First-principles data

1. gadolinium iridium iodide GdIrI6 (#5): r2SCAN+rVV10 Gd local moment 7.00 μ_B
2. C3H9N3O3 (P-1): r2SCAN+rVV10 elastic stiffness constant C45 1.1 GPa, elastic stiffness constant C46 -0.1 GPa, elastic stiffness constant C56 0.0 GPa
3. manganese phosphide Mn12P5 (#87): r2SCAN ρλ product along the least favorable axis 29.0 ×10⁻¹⁶ Ω m², current spin polarisation P -34 %
4. MgZnHfO4 (Imma), at 600 K: r2SCAN 50% quantile of the κ_L-weighted phonon frequency distribution for a 100 nm grain size 74 1/cm, 90% quantile of the κ_L-weighted phonon frequency distribution for a 100 nm grain size 235 1/cm
5. MgZr3Co2 intermetallic (#123): r2SCAN + SOC Co orbital moment for magnetization along the c axis 0.051 μ_B, orbital magnetic moment of cobalt with spins along the a axis 0.052 μ_B
6. calcium hafnium titanium oxide Ca2HfTiO6 (#87), [100] axis strained by +2.4%, remaining dimensions unchanged: PBEsol theoretical minimum vertical band gap 2.840 eV
7. strontium hafnium oxide Sr2Hf3O8 (#12), Li(Sr): DD-RSH-CAM (0/+1) CTL above the VBM 1.80 eV, (0/+1) CTL below the CBM 5.84 eV, (-1/0) CTL above the VBM 2.24 eV, (-1/0) CTL below the CBM 5.39 eV
8. amorphous Si79Y16La5 oxynitride with 10% N: HSE06 (remark: a learned potential made the glass) theoretical electronic gap counting tail states 4.930 eV
9. 2H-SnS2, +2.4% [11-20] uniaxial strain: r2SCAN+D3(BJ) (remark: without LO-TO splitting) highest optical phonon frequency at Γ 339 1/cm; vs measured: unstrained SnS2 (P-3m1): highest zone-centre phonon = 339 cm⁻¹ (single crystal, room-temperature far-infrared reflectivity)
10. Co–Zr–Fe–Ni glass (62 at.% Co, 17 at.% Zr, 14 at.% Fe and 7 at.% Ni): r2SCAN (remark: a learned potential made the glass) harmonic vibrational heat capacity per unit mass at 100 K 0.231 kJ/(kg K), harmonic vibrational heat capacity per unit mass at 150 K 0.301 kJ/(kg K), harmonic vibrational heat capacity per unit mass at 200 K 0.335 kJ/(kg K), harmonic vibrational heat capacity per unit mass at 250 K 0.353 kJ/(kg K), harmonic vibrational heat capacity per unit mass at room temperature 0.364 kJ/(kg K), harmonic vibrational heat capacity per unit mass at 400 K 0.375 kJ/(kg K)
11. RaThAs2 (R-3m): r2SCAN+rVV10 effective mass of holes in the a–b plane 0.53 m_0, m_h* (∥ c) 0.94 m_0
12. Sr4Pt intermetallic (#221): r2SCAN Sr 4d partial density of states at the Fermi level per eV per Sr atom 0.63, Pt 5d partial density of states at the Fermi level per eV per Pt atom 0.070
13. Mn2Co4GaSi (R-3m), (0001) surface, ending in half a plane of Ga over Co: r2SCAN outward displacement of the outermost Ga atoms relative to the slab centre -0.12 angstrom
14. titanium niobium boride TiNbB4 (#51), 2/2 superlattice: r2SCAN EPC constant λ 0.392, mean free path l_e of conduction electrons at room temperature 11.20 nm
15. NpHICl (R3m): r2SCAN+rVV10 absolute value of the spin moment μ_S at the Np site (SOC included) 3.23 μ_B
16. vanadium sulfide V5S8 (#2): r2SCAN bulk modulus 64 GPa
17. eitelite Na2Mg(CO3)2: Boltzmann equation in r2SCAN wave-like tunneling fraction of the lattice thermal conductivity at room temperature from the Boltzmann transport equation with r2SCAN 16.07 %, r2SCAN Boltzmann-transport lattice thermal conductivity anisotropy (highest/lowest direction) at room temperature 1.34, minimum over directions of the r2SCAN lattice thermal conductivity (LTC) at room temperature 2.62 W m-1 K-1, ⟨Γ/ω⟩ (phonon BTE, r2SCAN, 300 K) 3.65 %, r2SCAN BTE lattice thermal conductivity at room temperature, averaged over x, y and z 3.22 W m-1 K-1
18. sodium thulium iodide Na3TmI6 (#5): r2SCAN+rVV10 Tm–I nearest-neighbor distance 2.99 angstrom, Na–I nearest-neighbor distance 3.14 angstrom
19. MnCrOF2 (P1): r2SCAN+U ρ 4.21 g/cm^3, formation energy with respect to competing phases 63 meV per atom
20. calcium cadmium bromide CaCd2Br6 (#12): r2SCAN+rVV10 mean Bader basin volume V_Bader of Ca 13.4 Å3, mean Bader basin volume V_Bader of Cd 17.0 Å3, mean Bader basin volume V_Bader of Br 36.6 Å3
21. lanthanum tantalum phosphide LaTaP2 (#166): PET-MAD-S 1.6 (machine-learned potential) VRH shear modulus G 68.34 GPa, E_VRH 171.4 GPa, elastic constant C11 202.1 GPa, elastic constant C12 55.85 GPa, elastic constant C13 86.73 GPa, elastic constant C33 181.7 GPa
22. palladium tin iodide PdSnI4 (#15): r2SCAN+rVV10 E above hull 28 meV per atom, cohesive energy 2.66 eV atom⁻¹, ρ 5.64 g/cm^3, formation energy E_f calculated with spin–orbit coupling (SOC) -0.354 eV atom⁻¹
23. palladium platinum antimonide PdPt9Sb2 (#123): r2SCAN average Bader charge of Pd 0.12 e, average Bader charge of Pt -0.25 e, average Bader charge of Sb 1.08 e
24. Ba2NpSe2S2 (#139): r2SCAN+rVV10 effective mass of holes in the a–b plane 2.6 m_0, m_h* (∥ c) 3.1 m_0
25. lanthanum copper oxide LaCu7O12 (#204): r2SCAN shifted to the HSE06 gap direct optical absorption coefficient α at λ = 589 nm 80 per μm, photovoltaic efficiency limit of a 0.5 μm film from direct optical transitions 21.5 %
26. zirconium molybdenum silicide Zr3MoSi2 (#65): HSE06 lowest zone-center optical phonon frequency (negative if imaginary) 128.7 1/cm
27. RhPdPt14 intermetallic (#38): r2SCAN mean atomic volume 15.3 Å3/atom
28. RbLi2Ga2(BO3)3 (#13): r2SCAN specific heat c_v at 298 K 0.648 kJ/(kg K)
29. AgCu3Zn4 intermetallic (#123): HSE06 (remark: doubtful: it includes the strain energy of another functional's geometry) ΔE_f -0.07 eV atom⁻¹
30. amorphous Hf63Ti19Al18 oxide: r2SCAN+rVV10 (remark: a learned potential made the glass) mass density 7.64 g/cm^3
31. lithium lanthanum gold oxide LiLa4AuO8 (#65): r2SCAN average Bader charge of Li 0.91 e, average Bader charge of La 2.11 e, average Bader charge of Au 0.98 e, average Bader charge of O -1.29 e
32. SrAg2SiSe4 (I222): r2SCAN+rVV10 and r2SCAN electron–LO-phonon coupling constant α_e 0.925, electron polaron binding energy 17 meV, electron polaron effective mass 0.25 m_0, valence-band Fröhlich constant 1.16, hole-polaron binding energy E_b 21 meV, polaron mass for holes 0.42 m_0